Br2 Cl4 Np1 Tl2 (C2/m, no. 12) / r2SCAN+U / atomic volume: 32.9 A^3/atom
Ag1 In1 Sc2 (Fm3̄m, no. 225) / DFT-r2SCAN / 400–700 nm absorption cross section per volume of a sphere in water in the small-particle limit: 20 μm²/μm³ / 700–1350 nm absorption cross section per volume of a sphere in water in the small-particle limit: 7.3 μm²/μm³
As1 Cs2 Cu3 K1 P1 (R3m, no. 160) / DFT (LDA) / hole eff. mass (directional harmonic avg.): 1.114 m_e
MgMnCo4 (F-43m), double counting: fixed, bands: r2scan, kelvin: 600 / r2SCAN+DMFT at 600 K with a fixed double counting, paramagnetic / PM-state E_gap (DMFT): 0.0 eV / long-lived local magnetic moment (DMFT): 3.64 μB / instantaneous local moment (DFT+DMFT): 3.781 μB
Al22 Mg7 O40 (Cm, no. 8) / DFT-r2SCAN / highest thickness-shear piezoelectric coupling K²: 0.1 % / maximum clamped-film piezoelectric constant e31,f: 0.10 C/m² / maximum energy harvesting figure of merit: 0.14 GPa
antifluorite potassium hexachlororhenate(IV) (Fm3̄m, no. 225), uniaxial [001] strain of -1.5% / DFT-r2SCAN (remark: not the ground state) / atomic volume: 26.4 A^3/atom [measured: unstrained K2ReCl6 (Fm-3m): volume 26.64 Å³/atom (diffraction)]
P6/mmm TaB2(10-12) on Pc Ag2ZnSiS4(010) / r2SCAN+rVV10 / shortest nearest-neighbour distance across the interface: 2.23 angstrom / interfacial dipole energy: -0.874 eV
Ba3AsAt2 (C2/m) / r2SCAN+rVV10 / worst-axis ρ0λ: 42.6 ×10⁻¹⁶ Ω m²
Co1 Ni3 Pt1 (110) surface (I4mm, no. 107), film thickness 5.5 Å / DFT-PBEsol / calculated Eg: 0.00 eV
Co2 Hf1 Zn1 (P4/mmm, no. 123) / DFT-r2SCAN / unsigned on-site spin magnetic moment (Co, w/ SOC): 1.06 μB
Na3DyCl6 (P21/c), Mg on Dy's site / r2SCAN+rVV10 with HSE06 band edges / ZPL position for electron capture by a center of charge 0: 4.80 eV / Franck–Condon shift for electron capture at charge 0: 1.93 eV / average phonon energy ⟨ħω⟩ for electron trapping at a defect of charge 0: 28 meV / lower bound on the electron–phonon coupling strength (Huang–Rhys S) for electron capture at defect charge 0: 69.7 / configuration-coordinate crossing-point barrier for electron capture by the 0 charge state: 1.07 eV / emission maximum assuming radiative electron capture by a center of charge 0: 2.87 eV
As1 Pd3 Sb2 Sr2 (Immm, no. 71) / DFT-r2SCAN / imaginary part of the dielectric constant due to interband transitions at 0.5 eV: 31 / imaginary part of the dielectric constant due to interband transitions at 0.75 eV: 21 / imaginary part of the dielectric constant due to interband transitions at 1 eV: 16 / imaginary part of the dielectric constant due to interband transitions at 1.25 eV: 14 / imaginary part of the dielectric constant due to interband transitions at 1.5 eV: 13 / imaginary part of the dielectric constant due to interband transitions at 2 eV: 11
Ca2La3Pd2 (C2/m) / DFT-r2SCAN / stiffness coefficient c46: -0.9 GPa
Ba3 Cu2 O5 (001) surface (Immm, no. 71), terminated by BaO over CuO / DFT-r2SCAN / mean of the two principal surface stresses (tension positive): 1.8 N/m
Ge1 Mg4 N8 Si3 (P1, no. 1) / DFT-r2SCAN / lowest ω_opt(Γ) (< 0 if imaginary): 197.6 cm^-1 / ε∞ (isotropic average): 4.207 / long-wavelength index of refraction (isotropic average): 2.051
In2 P2 Sr1 (R3̄m, no. 166) / r2SCAN+rVV10 shifted to the HSE06 gap / calculated absorption onset relative to the band gap: 0.29 eV / direct absorption onset at α = 10 μm⁻¹: 2.54 eV / 589 nm absorption coefficient due to k-conserving transitions: 4.0 per μm / ideal solar cell efficiency for a 0.5 μm thick absorber with direct absorption only: 23.6 %
a-In–As–Se–S (17 at.% In, 21 at.% As, 56 at.% Se and 6 at.% S) / r2SCAN+rVV10 (remark: a learned potential made the glass) / isochoric specific heat capacity from harmonic phonons at 100 K: 0.217 kJ/(kg K) / isochoric specific heat capacity from harmonic phonons at 150 K: 0.257 kJ/(kg K) / isochoric specific heat capacity from harmonic phonons at 200 K: 0.276 kJ/(kg K) / isochoric specific heat capacity from harmonic phonons at 250 K: 0.286 kJ/(kg K) / isochoric specific heat capacity from harmonic phonons at 300 K: 0.292 kJ/(kg K) / isochoric specific heat capacity from harmonic phonons at 400 K: 0.298 kJ/(kg K)
Eu2 Ge4 K4 O16 U1 (P1̄, no. 2) / DFT-r2SCAN / E_VBM − E_VBM(opposite spin): 0.49 eV / conduction band edge splitting ΔEc between spin channels: 1.24 eV
SrPdCu4 (P-6m2), -1.5% biaxial strain in the (0001) plane / DFT-PBEsol (remark: doubtful: the k-mesh, or the interpolation on it, may be too coarse) / electronic density of states near the Fermi level (within about 0.2 eV): 0.276 states/eV per atom
TiSn3O8 (Immm), Cl on O's site, site 8m at 0.24 0 0.19 / r2SCAN with HSE06 band edges (remark: further charges may be stable) / (0/+) level relative to the valence band maximum: 3.13 eV / (0/+) level's depth below the conduction band minimum: 0.63 eV
In3 Pt4 Sn1 Y2 (P4̄m2, no. 115) / DFT-r2SCAN / 400–700 nm absorption cross section per volume of a sphere in water in the small-particle limit: 19 μm²/μm³ / 700–1350 nm absorption cross section per volume of a sphere in water in the small-particle limit: 5.4 μm²/μm³
ErAu₂/ZnO(101̄0) Schottky contact / r2SCAN with HSE06 band edges (remark: this method failed its lab check; 4f levels left out) / n-type Schottky barrier height: -0.25 eV / p-type Schottky barrier height: 2.75 eV
B9 Ba3 O18 Y1 (P6₃/m, no. 176) / DFT-r2SCAN / Y-site Vzz: -6.05 ×10²¹ V/m² / yttrium electric field gradient (EFG) asymmetry parameter: 0.00
FeNi₃(110) on a LaLuO₃(001) substrate / r2SCAN+rVV10 (remark: this method failed a lab check: work of separation) / interfacial work of separation: 2.13 J m⁻²